With AM05, we obtain for Sn2Ge4SiC in Fmm2, No. 42 a volume of 22.0 Å³/atom.
With r2SCAN+U+rVV10, we obtain for ordered TiI0.5Cl2.5 in Amm2, No. 38 a volume of 27.3 Å³/atom.
Calculations on KSrZr2O6 in P4/mmm, No. 123 with HSE06 yield a volume of 14.3 Å³/atom.
Calculations on Ba2InBiO in P21/m with r2SCAN+rVV10 yield a volume of 32.8 Å³/atom.
Calculations on MgSiO3 in R32, No. 155 with LDA yield a volume of 8.5 Å³/atom. As measured, MgSiO3 (Pbca) has a volume of 10.41 Å³/atom (diffraction).
Calculations on PdAu5In2 in Pmm2, No. 25 with MACE-MPA-0 (machine-learned potential) yield a volume of 18.5 Å³/atom.
With r2SCAN, we obtain for TiTaB4 in I-4m2 a volume of 8.8 Å³/atom.
With r2SCAN, we obtain for YMnGe2 in Cmcm a volume of 19.5 Å³/atom.